First-principles data

compound	space group	theory	result	measured
PbFCl-type CaHCl	P4/nmm	hybrid DFT (HSE06)	calculated lowest direct bandgap 4.94 eV	-
LiNpBr5	C2/c, No. 15	hybrid DFT (HSE06)	calculated lowest direct bandgap 2.91 eV	-
Au3InTiTe4	P-43m, No. 215	r²SCAN+rVV10	calculated lowest direct bandgap 1.33 eV; calculated band-gap energy (incl. SOC) 1.08 eV	-
CdIn2GeAs4	I-42m	hybrid DFT (HSE06)	calculated lowest direct bandgap 0.47 eV; calculated band-gap energy (incl. SOC) 0.38 eV	-
Hf3Pd4Bi2Sb2	I-42m, No. 121	hybrid DFT (HSE06)	calculated lowest direct bandgap 1.20 eV; calculated band-gap energy (incl. SOC) 0.46 eV; calculated lowest direct bandgap including spin-orbit interaction 1.15 eV	-
Na2MgSi	P6_3/mmc, No. 194	HSE06+D3	calculated lowest direct bandgap 0.83 eV; crystallographic density D_x 1.88 g/cm^3; energy relative to the most stable decomposition products -9 meV/atom	-
K3InSe3	C2/m, No. 12	hybrid DFT (HSE06)	calculated lowest direct bandgap 3.00 eV; calculated band-gap energy (incl. SOC) 2.88 eV	-
Na5SnAs3	P2_1/c, No. 14	DFT (r2SCAN)	calculated lowest direct bandgap 1.00 eV; calculated band-gap energy (incl. SOC) 0.95 eV	-
Sr(HS2)(SH)	P21	hybrid DFT (HSE06)	calculated lowest direct bandgap 2.59 eV; calculated band-gap energy (incl. SOC) 2.59 eV	-
KIn2AcBr6	R3, No. 146	r²SCAN+rVV10	calculated lowest direct bandgap 3.67 eV; calculated band-gap energy (incl. SOC) 3.44 eV	-
In2CrWO8	Cmmm, No. 65	r²SCAN+U	calculated lowest direct bandgap 0.83 eV; calculated band-gap energy (incl. SOC) 0.82 eV	-
Cd6FeO8	I4/mmm	hybrid DFT (HSE06)	calculated lowest direct bandgap 1.37 eV	-
LiAgOsBr6	P-31c, No. 163	r²SCAN+rVV10	calculated lowest direct bandgap 0.22 eV; calculated band-gap energy (incl. SOC) 0.10 eV	-
BaAg2CuV2O8	P-1, No. 2	hybrid DFT (HSE06)	calculated lowest direct bandgap 3.11 eV	-
Cs4Pa3Si4O17	C2/m, No. 12	hybrid DFT (HSE06)	calculated lowest direct bandgap 0.21 eV	-
NpPO4	P2_1/c, No. 14	hybrid DFT (HSE06)	calculated lowest direct bandgap 3.95 eV	-
GeSbAsSe5	P-1, No. 2	r²SCAN+rVV10	calculated lowest direct bandgap 1.44 eV	-
Cs2KPuCl6	P2_1/c, No. 14	hybrid DFT (HSE06)	calculated lowest direct bandgap 3.77 eV	-
C30H36B2O4	P-1, No. 2	hybrid DFT (HSE06)	calculated lowest direct bandgap 4.03 eV; calculated band-gap energy (incl. SOC) 3.94 eV	-
wollastonite-type calcium metagermanate	-	hybrid DFT (HSE06)	calculated lowest direct bandgap 5.55 eV	-
Na2Mo3Te3O16	C2, No. 5	GW (G0W0@r²SCAN)	calculated lowest direct bandgap 4.55 eV; quasiparticle renormalization factor Z at the VBM 0.76; QP weight at the CBM 0.77; calculated band-gap energy (incl. SOC) 4.40 eV; calculated lowest direct bandgap including spin-orbit interaction 4.54 eV	band gap 2.95 eV
C20H18I4N4O2	P-1, No. 2	hybrid DFT (HSE06)	calculated lowest direct bandgap 0.83 eV; calculated band-gap energy (incl. SOC) 0.82 eV; calculated lowest direct bandgap including spin-orbit interaction 0.82 eV	-
ZrCoAs	F-43m	hybrid DFT (HSE06)	calculated lowest direct bandgap 2.64 eV; calculated band-gap energy (incl. SOC) 1.84 eV	-
C12H13F3N2O5	P1	hybrid DFT (HSE06)	calculated lowest direct bandgap 3.23 eV; calculated band-gap energy (incl. SOC) 3.23 eV	-